At the hybrid DFT (HSE06) level, neutral hydrogen at an interstitial site (Hᵢ) in indium gallium aluminum arsenide (In₂GaAl₃As₆) [P31m] (calculated in a cell of 36 atoms) shows a calculated widest band gap in the vicinity of the Fermi level of 1.469 eV and a calculated highest occupied to lowest unoccupied eigenvalue gap of 0.000 eV.
According to hybrid DFT (HSE06), magnesium at the silicon position (Mg_Si) (site 4 of 11) in Ge₃Si₁₁ [Cm] (Mg doping level: 4.55%) has a calculated widest band gap in the vicinity of the Fermi level of 0.322 eV and a calculated highest occupied to lowest unoccupied eigenvalue gap of 0.000 eV.
At the GW (G0W0 from r²SCAN) level, copper at the sulfur position (Cu_S) in SO₃ [P2₁/c] (Cu doping level: 12.5%) shows a calculated widest band gap in the vicinity of the Fermi level of 4.572 eV and a calculated highest occupied to lowest unoccupied eigenvalue gap of 1.799 eV.
According to DFT-PBEsol, rubidium at the potassium position (9-fold site) in KInBr3 [P-3] (1 in 8) has a calculated widest band gap in the vicinity of the Fermi level of 2.283 eV and a calculated highest occupied to lowest unoccupied eigenvalue gap of 2.283 eV.
At the PBE0 level, RbPS₃ [Immm] shows a calculated widest band gap in the vicinity of the Fermi level of 3.616 eV and a calculated highest occupied to lowest unoccupied eigenvalue gap of 3.616 eV.
According to hybrid DFT (HSE06), barium at the strontium position (Ba_Sr) in cesium strontium fluoride (CsSrF₃) [Pm3̄m] (on 1 of 8 sublattice sites) has a calculated widest band gap in the vicinity of the Fermi level of 7.842 eV and a calculated highest occupied to lowest unoccupied eigenvalue gap of 7.842 eV.
At the HSE06+D3(BJ) level, zirconium tin selenide (Zr₂Sn₃Se₁₀) [C2/m] shows a calculated widest band gap in the vicinity of the Fermi level of 1.130 eV and a calculated highest occupied to lowest unoccupied eigenvalue gap of 1.130 eV.
According to HSE06+D3(BJ), Bi substituting for Se (site 3 of 4) in δ-GaSe [P63mc] (1 in 24) (remark: doubtful) has a calculated widest band gap in the vicinity of the Fermi level of 1.108 eV. In the lab, GaSe (P63mc) shows a band gap of 2.3 eV (film, 3 layers, 77 K, scanning tunnelling spectroscopy).